Calculated properties

Task: estimate the DFT (r2SCAN) result for MgInRhO4 (P4122).
Answer: isochoric heat capacity CV at T = 50 K 14.7 J/(mol K), isochoric heat capacity CV at T = 100 K 44.8 J/(mol K), isochoric heat capacity CV at T = 200 K 99.4 J/(mol K), isochoric heat capacity CV at T = 298 K 130.2 J/(mol K), isochoric heat capacity CV at T = 600 K 161.0 J/(mol K) and isochoric heat capacity CV at T = 1000 K 169.4 J/(mol K)

Q: What does r2SCAN+rVV10 give for SrGa2Se2S2 (Cccm)?
A: The isochoric heat capacity CV at T = 50 K is 53.9 J/(mol K), the isochoric heat capacity CV at T = 100 K is 106.4 J/(mol K), the isochoric heat capacity CV at T = 200 K is 149.1 J/(mol K), the isochoric heat capacity CV at T = 298 K is 161.7 J/(mol K), the isochoric heat capacity CV at T = 600 K is 171.5 J/(mol K) and the isochoric heat capacity CV at T = 1000 K is 173.6 J/(mol K).

Task: estimate the r2SCAN+U result for CrSiO2 (P2/c).
Answer: distance to the convex hull 615 meV atom⁻¹, N(EF) 0.16 per eV per atom, Sommerfeld parameter γ from the bare DOS at EF 1.48 mJ/(mol K²) and D_calc 4.36 g cm⁻³

Task: estimate the DFT (r2SCAN) result for Sc3BC3 (Cmcm).
Answer: distance to the convex hull 0.0 meV atom⁻¹, energy of cohesion 6.55 eV/atom, N(EF) 0.17 per eV per atom, Sommerfeld parameter γ from the bare DOS at EF 2.73 mJ/(mol K²) and D_calc 3.50 g cm⁻³

Task: estimate the DFT (r2SCAN) result for LaPdZn (Pnma).
Answer: distance to the convex hull 0.0 meV atom⁻¹, energy of cohesion 3.89 eV/atom, N(EF) 0.75 per eV per atom, Sommerfeld parameter γ from the bare DOS at EF 5.31 mJ/(mol K²) and D_calc 7.99 g cm⁻³

Task: estimate the PET-OMat, harmonic, on a structure that the potential relaxed and DFT didn't result for InTiF4 (C2/c).
Answer: upper-to-lower edge frequency ratio of the lowest phonon band gap (machine-learning potential, 1 if no gap) 1, zero-point energy from a machine-learned potential 39.6 meV atom⁻¹ and vibrational entropy at 298 K from a machine-learning potential 193.2 J/(mol K)

Task: estimate the PBEsol+DMFT result for NbAs (I4_1md) (under +5.4% shear between [100] and [001]).
Answer: Sommerfeld coefficient 0.304 mJ/(mol K²)
When NbAs (I41md) is measured, the Sommerfeld coefficient is 0.09 mJ/(mol K²) (below 7 K, by thermal relaxation calorimetry, on three single crystals together).

Task: estimate the a learned potential, harmonic, on a structure that the potential relaxed and DFT didn't result for FeTa4O11 (C222_1) (element: Fe).
Answer: upper-to-lower edge frequency ratio of the lowest phonon band gap (machine-learning potential, 1 if no gap) 1.03, zero-point energy from a machine-learned potential 70.2 meV atom⁻¹, vibrational entropy at 298 K from a machine-learning potential 317 J/(mol K) and iron phonon band centre from a machine-learned interatomic potential 162 1/cm